[experimental] LiF (Fm-3m, 8 atoms per cell, diffraction): volume of the conventional unit cell = 65.35 Å³
[experimental] TiAlCu2 (Fm-3m, Z = 4, diffraction): volume of the conventional unit cell = 218.6 Å³
[experimental] CdI2 (P3m1, 21 atoms per cell, diffraction): volume of the conventional unit cell = 744.8 Å³
[experimental] Yb3In3Ge2Au (P-62m, Z = 1, single crystal, single-crystal X-ray diffraction): volume of the conventional unit cell = 204.9 Å³